Simulation summary

Task: estimate the GGA-PBEsol result for ZrSiSe in P4/nmm (remark: without LO-TO splitting).
Answer: maximum zone-center phonon frequency (no LO-TO splitting) 337 cm^-1

Q: What does r²SCAN+rVV10 give for YNi4P2 in P4_2/mnm?
A: The formation energy is -0.88 eV atom⁻¹.

Task: estimate the GGA-PBEsol result for Al (ε = +2% along [001], all other strain components zero).
Answer: nearest-neighbor distance averaged over all atoms 2.838 Å, shortest Al nearest-neighbour distance 2.838 Å and longest Al–neighbour distance in the first coordination sphere 2.867 Å

Task: estimate the r²SCAN result for titanite-type MnSi2O5 (bands: r2scan).
Answer: bandwidth W of the frontier d states 2.24 eV, largest transfer integral within the frontier d-band manifold 0.143 eV and energy spread of the frontier d-orbital levels 1.83 eV

Task: estimate the DFT-LDA result for NbRhSi in Pnma.
Answer: absorption length at 30.4 nm (TDDFT) 10.2 nm, absorption length at 58.4 nm (TDDFT) 9.1 nm, TD-DFT reflectivity R at λ = 30.4 nm 2.2 % and TD-DFT reflectivity R at λ = 58.4 nm 23.1 %

Q: What does r²SCAN give for Li2MnOS in I2_12_12_1?
A: The atomic volume is 13.3 Å3/atom.

Task: estimate the HSE result for Ca2TiO4 in Fd-3m.
Answer: computed electronic band gap 5.69 eV

Task: estimate the r²SCAN+rVV10 result for zircon-type ZrSiO4.
Answer: atomic volume 10.9 Å3/atom
As measured, it has a volume of 10.97 Å³/atom (diffraction).

Q: What does G0W0 with the Bethe-Salpeter equation (from r²SCAN) give for B2 CsBr?
A: The computed optical bandgap at the G0W0/BSE level is 6.68 eV, the lowest direct exciton energy (G0W0+BSE) is 6.68 eV and the computed E_b of the optical-gap exciton is 0.71 eV.
Experimentally, CsBr (Pm-3m) has a band gap of 7.3 eV.

Task: estimate the MACE-MPA-0 (machine-learned potential) result for RuIrGeSi in P4mm (remark: without LO-TO splitting).
Answer: maximum zone-center phonon frequency (no LO-TO splitting) 351 cm^-1

Task: estimate the GGA-PBEsol result for rock salt PbSe (+3.6% axial strain in the [001] direction).
Answer: lowest optical phonon frequency at Γ (imaginary shown as negative) -43.78 cm^-1

Q: What does GGA-PBE give for NaCl-type RbI?
A: The longitudinal wave speed c_L in a polycrystal is 2.175 km/s, the S-wave velocity of the polycrystalline material is 1.201 km/s and the Debye temperature Θ_D from the average sound velocity is 106.3 K.
When it is measured, the longitudinal speed of sound is 2.245 km/s (298 K), the transverse speed of sound is 1.198 km/s (298 K) and the Debye temperature is 107.8 K (NaCl structure, from elastic constants, near 0 K).